- Ag3 Al1 Mg1 [P2_1/c], (101) face: DFT (r2SCAN) work function φ 4.36 eV
- As1 Cu12 S16 Sb3 [Amm2], (010) face, terminated by a half layer of Cu8S8, with Cu4Sb3AsS8 beneath: DFT (r2SCAN) azimuthally averaged tensile surface stress 0.7 N/m
- La2O3 [P-3m1], Be migration by the vacancy mechanism, hexagonal, on La's site, paired with a vacancy of La, charge -4: DFT (r2SCAN) (remark: The guest and the vacancy have formal charges of one sign, so they may repel, and be kept together only by the definition) E_m in the (0 0 1) plane 0.84 eV, peak energy of the highest guest-atom jump 0.79 eV, upper-bound migration barrier for 3D percolation 1.54 eV
- Al1 C1 Li1 [Pnma], pH: 7: a Pourbaix diagram (r²SCAN, with tabulated energies of ions and oxides) energy above the Pourbaix hull at pH = 7 and E = 1.23 V 5.38 eV atom⁻¹, mole fraction of constituent elements other than O and H leached or evolved as gas at 1.23 V, pH 7 67 %
- Ta6Ni16Si7 G phase: DFT (r2SCAN) heat of formation -0.63 eV atom⁻¹
- Cl11 P1 W4 [P1]: hybrid DFT (HSE06) max abs(m) in W atomic spheres 1.54 μB
- PmBi2PuO8 [C2/m]: DFT (r2SCAN) hole mass along an axis tilted 18° from [10−1] 0.92 mₑ, hole mass along an axis tilted 14° from [101] 1.6 mₑ, b-axis hole mass m_h,b 4.7 mₑ
- Br2 Ge1 Tb2 [P-3m1]: r²SCAN+rVV10 volume per atom 28.9 Å³/atom
- Cs1 Fe1 Gd1 O3 [P2_1/m]: r²SCAN+U convex hull distance ΔE_hull 163 meV atom⁻¹, ρ_calc 5.78 g cm⁻³
- Al1 Rh1 Yb1 [Pnma]: DFT (r2SCAN) Al 3p orbital occupancy per atom 1.9, occupied Al 3p band centre relative to E_F -3.05 eV
- Mo1 Nb1 Ru1 V1 [P4mm]: DFT (r2SCAN) Im ε_inter at ħω = 0.5 eV 82, Im ε_inter at ħω = 0.75 eV 53, Im ε_inter at ħω = 1 eV 56, Im ε_inter at ħω = 1.25 eV 81, Im ε_inter at ħω = 1.5 eV 50, Im ε_inter at ħω = 2 eV 35
- C10H19NO [P2_1]: r²SCAN+rVV10 distance between the nearest hydrogen and nitrogen atoms 1.02 Å, distance between the nearest carbon and hydrogen atoms 1.09 Å, distance between the nearest carbon and oxygen atoms 1.24 Å
- Ga1 O4 V1 [I4_1/a]: HISS bulk modulus K 45 GPa
- As1 Bi2 Ca6 P1 [P2_1/c], point defect Li_{Ca}, 4e site at (0.14, 0.04, 0.25), most favorable growth conditions for the defect: r²SCAN+rVV10 with HSE06 band edges (remark: further charges may be stable) defect formation energy at the valence band maximum (q = 0) 1.32 eV, defect formation energy at the valence band maximum (q = -1) 1.55 eV
- Be6 Rh5 Zn1 [Immm]: DFT (r2SCAN) heat of formation -0.65 eV atom⁻¹
- Cu2 S3 Si1 Te1 Zn1 [Cm], point defect N_{S}, 2a site at x = 0.86, y = 0, z = 0.71, growth conditions giving the lowest defect formation energy: r²SCAN with HSE06 band edges (remark: further charges may be stable) defect formation energy at the valence band maximum (q = -1) 3.06 eV